DFT results

According to r²SCAN, a (010) slab of ordered Mg₀.₅Cd₀.₂₅Zn₀.₂₅S [Cm] (8.0 Å film) has a surface ionization energy of 6.57 eV.

According to r2SCAN+rVV10 with HSE06 band edges, a substitutional I impurity at the Te site (ITe) in YAgTe₂ [P4̄2₁m] (in the growth that favours it most) has a formation energy with Fermi level at valence band top (charge +1) of 0.36 eV and a formation energy with Fermi level at valence band top (charge 0) of 1.79 eV.

At the r2SCAN+rVV10 level, magnesium tetraboride [Pnma] shows an elongation of the equilibrium shape of 1.001, a flatness of the equilibrium shape of 1.24, a share of the equilibrium shape on its main form of face of 31 %, a mean surface energy of the equilibrium shape of 2.30 J/m², a formation energy of a 5 nm particle of -0.012 eV per atom and a sphericity of the equilibrium shape of 0.95.

According to r²SCAN, Na2CrO4 [Cmcm] has a field gradient Vzz (Cr) of 0.154 ×10²¹ V/m², a field gradient's asymmetry (Cr) of 0.62, a quadrupole coupling size (Cr) of 0.558 MHz and a highest NQR line (Cr) of 0.296 MHz.

At the r²SCAN level, La4RhGa12 [Im-3m] shows a bulk modulus of 76 GPa.

At the r2SCAN+U shifted to the HSE06 gap level, Ra₂CoNbO₆ [I4/mmm] shows a computed onset above band gap of 0.06 eV, an onset of direct absorption at 10 per μm of 2.83 eV, a direct absorption at 589 nm of 0.00 per μm and an efficiency of an ideal solar cell 0.5 μm thick by direct absorption of 11.7 %.

At the r²SCAN level, Sc2Rh2In3 [C2/m] shows an absorption of a small sphere in water (400 to 700 nm) of 15 μm²/μm³ and an absorption of a small sphere in water (700 to 1350 nm) of 6.5 μm²/μm³.

At the r2SCAN+rVV10 level, amorphous Ge₁₈Se₈₂ (at.%) (remark: a learned potential made the glass) shows a density of 4.201 g/cm³, a Young's modulus of 13.467 GPa, a mean coordination of 2.360, a mean bond length of 2.373 Å and a formation energy of -0.075 eV/atom.

At the r2SCAN+rVV10 level, Ba₂HfSe₂S₂ [I4/mmm] shows a bulk over shear modulus of 1.88, a longitudinal sound speed of 4.27 km/s, a transverse sound speed of 2.38 km/s, a mean sound speed of 2.65 km/s, a Debye temperature of 259 K and a minimum lattice thermal conductivity of 0.54 W/(m K).

According to r2SCAN+rVV10, Ba₂SrSnS₄ [Imma] has a distance to the next valence band of 0.02 eV.

At the r²SCAN level, MnPd4In [P21/m] shows a net moment of 0.00 μB per atom.

According to r2SCAN+U, SrBiMnFeO₆ [R3] has an effective density of valence states at 300 K of 1.4e+20 per cm³, a distance to the next valence band of its spin of 0.07 eV and a distance to the valence top of the other spin of 0.27 eV.

At the r²SCAN level, Ni₇GeP₂ [I4/mmm] shows a permittivity at 633 nm (ε1) of -6.2 and a permittivity at 633 nm (ε2) of 17.

According to r²SCAN, LaRu₂IrB₂ [Cmmm] has a wavelength (dip in reflectance) of 480 nm and a reflectance (dip in reflectance) of 42 %.

Measurements on K2IrBr6 (Fm-3m) find a highest zone-centre phonon of 233 cm⁻¹ (295 K, infrared spectroscopy). At the SevenNet-0 (machine-learned potential) level, K2IrBr6 [C2/m] (remark: without LO-TO splitting) shows a top optical phonon of 192 cm⁻¹.

According to HSE06+D3(BJ), SbI₃Br₂Cl₆ [P1̄] (at 6 GPa) has a computed smallest direct gap of 1.948 eV.